DFT results

| Formula | Symmetry | Case | Theory | Remark | Result | observed |
|---|---|---|---|---|---|---|
| TaCo9Al2 | P4/mmm | - | r2SCAN + SOC | - | orbital magnetic moment of aluminum with spins along c -0.002 μ_B; orbital magnetic moment of aluminum with spins along the a axis -0.003 μ_B | - |
| beta-Al₂TiO₅ | - | biaxially strained by +1.5% in the (100) plane | r²SCAN | without LO-TO splitting | highest-frequency Γ mode without LO–TO splitting 871 1/cm | - |
| L12 MgAg3 | Pm-3m | - | r²SCAN | - | phonon contribution to the Helmholtz free energy (T = 50 K) 23 meV per atom; phonon contribution to the Helmholtz free energy (T = 100 K) 17 meV per atom; phonon contribution to the Helmholtz free energy (T = 200 K) -8 meV per atom; phonon contribution to the Helmholtz free energy (T = 298 K) -45 meV per atom; phonon contribution to the Helmholtz free energy (T = 600 K) -201 meV per atom; phonon contribution to the Helmholtz free energy (T = 1000 K) -467 meV per atom | - |
| CsMoOBr₃F₂ | P-1 | (-111) surface | r2SCAN+rVV10 | - | surface formation energy 0.11 J m-2 | - |
| EuMoCoP₂ | I-4m2 | in the EuFeCoP₂ lattice | r²SCAN | - | magnetic moment 1.72 μB/atom | - |
| AgMg(CO₃)₂ | P-1 | - | r²SCAN | - | magnetic moment 0.00 μB/atom | - |
| Ca₂RhB | R3m | - | r2SCAN+rVV10 | - | interband contribution to ε2 at 0.5 eV 68; interband contribution to ε2 at 0.75 eV 16; interband contribution to ε2 at 1 eV 7.4; interband contribution to ε2 at 1.25 eV 4.9; interband contribution to ε2 at 1.5 eV 7.4; interband contribution to ε2 at 2 eV 13 | - |
| La₄Sn₂O | I4/mmm | (100) surface, 12.1-Å-thick slab | r²SCAN | - | surface formation energy 0.89 J m-2 | - |
| ErZrTi₂P₂ | I4mm | - | PET-OMat-S (machine-learned potential) | - | C44 85.41 GPa; VRH Poisson's ratio 0.238; polycrystalline longitudinal elastic wave velocity vl 5.812 km s⁻¹; shear sound speed (polycrystalline) 3.406 km s⁻¹; Debye temperature from elastic wave velocities 433.7 K | - |
| Cd₂GeO₄ | I4/mmm | - | LDA | - | median optical transition energy 7.112 eV | - |
| GaF₃ | Fd-3m | - | r²SCAN | - | G-modulus 45.6 GPa; tensile modulus 112 GPa; Poisson coefficient 0.23; ρ 3.31 g/cc; B 70.2 GPa; universal anisotropy 0.15 | GaF3 (R-3c): bulk modulus 28 GPa (powder, angle-dispersive X-ray diffraction up to 10 GPa); GaF3 (trigonal, R-3c): density 4.47 g/cm³ (heated in F2 at 630 C) |
| RuN₂ | Pnnm | - | HSE06 | - | D(E) averaged from about 0.2 eV below to about 0.2 eV above EF 0.203 states/eV per atom | - |